Computed values

## cubic Sc₂Ti₂O₇ (space group Fd3̄m)
r2SCAN results
density: 4.20 g/cm³
cohesive energy: 6.88 eV/atom

## La2Ni2Br (space group P-6m2)
PBE results
net moment: 0.0 μB per atom

## Cl2O4 (space group P21/m)
r²SCAN+D4 results
energy of formation: 0.2 eV per atom

## tetragonal YCdIn₂ (space group P4/mmm)
r2SCAN results
density: 7.47 g/cm³
energy above competing phases: -11 meV/atom
cohesive energy: 3.00 eV/atom
states at Fermi level: 0.31 per eV per atom

## hexagonal BaNbTe₃ (space group P6₃/mmc)
vdW-DF3-opt2 results
density: 6.45 g/cm³
energy above competing phases: 132 meV/atom
states at Fermi level: 0.55 per eV per atom

## orthorhombic LiEu₂CuGe₂ (space group Imm2)
PBE results
net moment: 0.0 μB per atom

## trigonal Ag₃Sb (space group P3̄m1)
LDA results
volume: 19 Å³ per atom
experimental value: Ag3Sb (Pmm2): volume 18.93 Å³/atom (diffraction)

## orthorhombic ZrOsBe (space group Pnma), wavelength: 450, thickness: 10
PBEsol results
least plasma energy over polarisations: 2.26 eV
reflectance at 450 nm: 57 %
plasmonic quality −ε1/ε2 at 450 nm: 0.15
lightness L*: 81
redness a*: 1
yellowness b*: 2

## hexagonal LiAuF₆ (space group P6₃/m)
r2SCAN results
calculated band gap: 2.5 eV

## monoclinic W₅Mo₂ (space group C2/m)
EAM (force field) results
remark: without LO-TO splitting
top optical phonon: 260 cm⁻¹

## monoclinic LiHoO₂ (space group P2₁/c)
r²SCAN+rVV10 results
density: 6.75 g/cm³
energy above competing phases: 17 meV/atom

## CsAuPo (space group P63/mmc)
r2SCAN results
calculated band gap: 0.0 eV

## cubic PbF₂ (space group Fm3̄m)
PBEsol results
shear modulus (Hill average): 24.08 GPa
Young's modulus (Hill average): 65.45 GPa
elastic constant C11: 113.1 GPa
elastic constant C12: 59.59 GPa
elastic constant C44: 22.44 GPa
Poisson's ratio (Hill average): 0.359
experimental value: shear modulus 22.43 GPa (fluorite, 298 K, Hill average of single-crystal elastic constants, resonance), Young's modulus 60.6 GPa (β), C11 88.8 GPa (fluorite, single crystal), C12 47.1 GPa (at room temperature), C44 24.54 GPa (cubic, single crystal, 300 K), Poisson's ratio 0.333 (fluorite, single crystal, 300 K, Hill average of single-crystal constants, ultrasonic pulse)

## Mn3Ir3Ge2B (space group P-62m), double counting: fixed, kelvin: 600
PBEsol+DMFT at 600 K with a fixed double counting, paramagnetic results
paramagnet's gap by DMFT: 0.0 eV
paramagnet's largest lasting local moment along one axis by DMFT: 3.5 μB
largest instantaneous local moment along one axis by DMFT: 3.63 μB

## tetragonal Ra₄Sr₂Bi₂O₁₁ (space group I4/mmm)
r2SCAN results
density: 8.00 g/cm³
cohesive energy: 4.64 eV/atom

## monoclinic Ba₅O₄(O₂) (space group Cm)
PBEsol results
net moment: 0.0 μB per atom

## TlScAlF7 (space group Pm), no spin
r²SCAN+rVV10 results
density: 4.95 g/cm³
cohesive energy: 5.32 eV/atom

## tetragonal GeSi₂ (space group I4₁/amd)
vdW-DF results
shear modulus (Hill average): 56.42 GPa
Young's modulus (Hill average): 133.3 GPa
elastic constant C11: 151.6 GPa
elastic constant C12: 15.69 GPa
elastic constant C13: 41.70 GPa
elastic constant C33: 126.1 GPa

## Rh2IrZnAl2 (space group P4/mmm)
r2SCAN results
density: 10.80 g/cm³
energy above competing phases: -8 meV/atom
cohesive energy: 5.38 eV/atom
states at Fermi level: 0.19 per eV per atom

## rhombohedral La₉Pt₇ (space group R3̄)
r2SCAN results
net moment: 0.0 μB per atom

## rhombohedral Y₂S₃ (space group R3̄c)
PET-OMAD results
rise of pressure for each kelvin at fixed volume and 300 K by a learned potential: 2.03 MPa/K

## monoclinic Te₁₈Cl₂ (space group C2)
r²SCAN+D4 results
density: 5.36 g/cm³

## monoclinic GaTaTe₄ (space group P2/m), 2D form, 1 layer
PBE+D3(BJ) results
cleavage energy: 0.5 J/m²

## tetragonal Ce₃Sc₄CuZn₂ (space group P4/mmm)
PBE results
density: 6.13 g/cm³
energy above competing phases: 25 meV/atom
cohesive energy: 3.72 eV/atom
states at Fermi level: 1.23 per eV per atom